r2SCAN run on ReWTa [P4mm] finished: bulk modulus = 305 GPa
SevenNet-0 (machine-learned potential) run on TaSiC2 [P-4m2] finished: bulk modulus = 154 GPa
PBEsol run on TiTaCu2 [Pmmm] finished: bulk modulus = 167 GPa
PBEsol run on MoSiC2 [P-4m2] finished: bulk modulus = 217 GPa
PBE run on ordered HgTe0.25Se0.75 [P-43m] finished: bulk modulus = 40 GPa
PBEsol run on Nb2CuRu [P4/mmm] finished: bulk modulus = 210 GPa
PBEsol run on NbTi2CN2 [P3m1] finished: bulk modulus = 300 GPa
MACE-MPA-0 (machine-learned potential) run on AlRu2Ta [P4/mmm] finished: bulk modulus = 268 GPa
EAM (force field) run on Mo2Ti [I4/mmm] finished: bulk modulus = 201 GPa
PBEsol run on Li2O [Fm-3m], P = 10 GPa finished: bulk modulus = 122 GPa [measured: Li2O (anti-fluorite, Fm-3m) at ambient pressure: bulk modulus 90 GPa]
PET-OMAD-S (machine-learned potential) run on Pb3La [Pm-3m] finished: bulk modulus = 45 GPa
r2SCAN run on Zn9Cu6Pt3P2 [Amm2] finished: bulk modulus = 126 GPa
r2SCAN run on HgTlF3 [R3m] finished: bulk modulus = 39 GPa
r2SCAN run on InMg3C [Pm-3m] finished: bulk modulus = 67 GPa
PET-OMAD-S (machine-learned potential) run on Na4H3Cl [Pm-3m] finished: bulk modulus = 24 GPa
r²SCAN+rVV10 run on Hg2O [C2/c] finished: bulk modulus = 46 GPa
r2SCAN run on ScVAs2Te2 [Imm2] finished: bulk modulus = 64 GPa
PBEsol run on AgTa2 [P-3m1] finished: bulk modulus = 178 GPa
r2SCAN run on FeNiP [P-62m] finished: bulk modulus = 202 GPa
PBEsol run on CsCl-type HgCa finished: bulk modulus = 43 GPa
PBEsol run on α-Ga2O3 [R-3c] finished: bulk modulus = 219 GPa [measured: bulk modulus 220 GPa (powder, synchrotron X-ray diffraction in a diamond-anvil cell)]
r2SCAN run on Tb2AsO8P [Pc] finished: bulk modulus = 131 GPa
PBEsol run on Mo2CGe [P-6m2] finished: bulk modulus = 263 GPa
PET-OMAD-S (machine-learned potential) run on Al2Ru3Cu [P-3m1] finished: bulk modulus = 210 GPa
r2SCAN run on SnVK3As4 [P2_1] finished: bulk modulus = 15 GPa
PBE run on LuHoS2 [R-3m] finished: bulk modulus = 101 GPa
r²SCAN+rVV10 run on NaCaBi [P-62m] finished: bulk modulus = 32 GPa
PBE run on Pd2TiIn [Fm-3m] finished: bulk modulus = 142 GPa
r2SCAN run on TaWTiRu [F-43m] finished: bulk modulus = 243 GPa
r2SCAN run on VMoC [I-4m2] finished: bulk modulus = 219 GPa
PBE run on CoIn2 [Fddd] finished: bulk modulus = 83 GPa
PET-OMAD-S (machine-learned potential) run on Mo3Cu [Pm-3m] finished: bulk modulus = 232 GPa